Simulation summary

With LDA, we obtain for CoNiSi2 (P4/mmm, no. 123) (lattice parameters set to RuCoSi2 values) a lowest zone-center optical phonon frequency (negative if imaginary) of 79.45 cm-1.

Calculations on Heusler ScPd2Al (Fm-3m) with LDA yield an average DOS within approximately ±0.2 eV of the Fermi level of 0.465 states/eV per atom and a Fermi-surface average of v_F of 6.356 10⁵ m/s.

With r²SCAN, we obtain for B2BeO5Zn (P21/c, no. 14) (temperature: 300) a largest eigenvalue of κ_lat (r2SCAN, phonon BTE, T = 300 K) of 8.21 W/m-K, an average LTC at room temperature excluding isotope scattering, from r2SCAN Boltzmann transport calculations of 6.41 W/m-K, a 4ph scattering rate Γ_4ph normalised by the total rate for heat-carrying modes at room temperature (BTE with r2SCAN force constants) of 13 % and a phonon mean free path at 50% cumulative lattice thermal conductivity at room temperature (BTE, r2SCAN) of 20.3 nm.

Calculations on Ga2Pd3Pt3Si (P-62m, no. 189) with PBE yield a net magnetization of 0.0 μ_B/atom.

Calculations on MoReTe4 (P-6m2, no. 187) with rVV10 yield a spin polarisation in the vicinity of the Fermi level of 20.08 %.

Calculations on delafossite copper(I) aluminate (R-3m, no. 166) (-0.5% equibiaxial strain in (0001)) with rigid-ion Morse (force field) yield a V/N of 10 Å3/atom. In experiments on unstrained CuAlO2 (R-3m), the volume is 10.04 Å³/atom (diffraction).

Calculations on Sb2O3 (diantimony trioxide) (P21/m, no. 11) with the Bethe-Salpeter equation (on r2SCAN's bands) yield a S_1 exciton binding energy (BSE) of 0.376 eV, an energy of the first bright exciton relative to the lowest singlet exciton of 0.000 meV, a total oscillator strength of the first bright excitonic transition of 1.98 per nm³, a first bright exciton's oscillator strength in its most strongly absorbed polarisation of 5.9 per nm³ and an exciton singlet–triplet splitting of 305.5 meV.

With DD-RSH-CAM, we obtain for S2SmTl (R-3m, no. 166) (remark: 4f levels left out) a computed DD-RSH-CAM direct–fundamental gap difference E_g,dir − E_g of 0.87 eV.

Calculations on HgO2Tl2 (R-3m, no. 166) with r2SCAN+rVV10 yield a calculated density of 9.49 g/cm^3, an E_hull (compound itself excluded from the hull) of 47 meV atom⁻¹ and a cohesive energy of 2.82 eV per atom.

With r2SCAN+rVV10, we obtain for Pb4SSe2Te(100) surface (I4/mmm, no. 139) (film 12.3 angstroms in thickness) a surface electron affinity (EA) of 3.5 eV.

Calculations on SnSiO4 (Pmn21) with RPBE yield a computed E_g of 1.6 eV.

With r²SCAN, we obtain for BNaO4Pb (Pnma, no. 62) a calculated density of 5.58 g/cm^3 and a cohesive energy of 4.85 eV per atom.

Calculations on L12 In3Y with SevenNet-l3i5 (machine-learned potential) (remark: without LO-TO splitting) yield a highest optical phonon frequency at Γ of 99 cm-1.

Calculations on LaMnGe3 (P63/mmc) with r²SCAN yield a calculated density of 6.81 g/cm^3, an E_hull (compound itself excluded from the hull) of 47 meV atom⁻¹, a cohesive energy of 4.27 eV per atom and a DOS at the Fermi level of 0.42 per eV per atom.

With PBE, we obtain for O5TeY2 (P21, no. 4) a V/N of 15 Å3/atom.

Calculations on CdTe (cadmium(II) telluride) (pressure: 1 GPa) with Stillinger-Weber (force field) yield a V/N of 33 Å3/atom. Experiment gives CdTe (F-43m) at ambient pressure a volume of 34.01 Å³/atom (diffraction).

With r2SCAN+rVV10, we obtain for Eu2InKS4 (I-42m, no. 121) a calculated density of 5.09 g/cm^3, an E_hull (compound itself excluded from the hull) of 152 meV atom⁻¹ and a cohesive energy of 4.26 eV per atom.

Calculations on Lu2MgRh (Fm-3m, no. 225) with r2SCAN+rVV10 yield an integrated solar absorptance A_sol of an optically flat surface of 46 %, a plasmonic figure of merit −ε′/ε″ at 633 nm of 0.00, a R(633 nm) of 30 %, a T_vis (daylight, 10 nm thick film) of 46 %, a polarization contrast in reflectance at 633 nm of 0 points and a mean imaginary relative permittivity ε″ due to interband transitions in the 800–2500 nm range of 26.2.

With r2SCAN+rVV10, we obtain for tetragonal silver tetraiodomercurate(II) an electron density-of-states effective mass of 0.26 m_e, a minimum directional electron effective mass of 0.27 m_e, an effective electron mass m_n* in the direction of largest mass of 0.29 m_e, a splitting between the lowest and next conduction bands at the conduction band minimum of 2.24 eV, a valence-band DOS effective mass of 1.77 m_e and a lowest hole effective mass in any crystal direction of 0.90 m_e.

With r2SCAN+U, we obtain for B6Co4O13 (I-43m, no. 217) a computed minimum vertical gap between the valence and conduction bands of 3.73 eV.

With r²SCAN, we obtain for CoP2ReTa2 (Pmc21, no. 26) a calculated density of 13.70 g/cm^3, an E_hull (compound itself excluded from the hull) of 89 meV atom⁻¹, a cohesive energy of 6.48 eV per atom and a DOS at the Fermi level of 0.28 per eV per atom.

With PBE, we obtain for LuNiP (P-6m2) a calculated density of 9.02 g/cm^3, an E_hull (compound itself excluded from the hull) of -79 meV atom⁻¹, a cohesive energy of 5.33 eV per atom and a DOS at the Fermi level of 0.45 per eV per atom.

Calculations on BrCuHgS (Pmma, no. 51) with r2SCAN+D4 yield a net magnetization of 0.0 μ_B/atom.

With PBEsol, we obtain for CsLa2Te3 (P-3m1, no. 164) a phonon-limited resistivity along the most conductive direction at room temperature of 53.81 micro-ohm cm, a ratio of the largest to the smallest principal resistivity of 15.78 and a ρ(300 K) for 8 nm × 8 nm wire of 78.3 micro-ohm cm.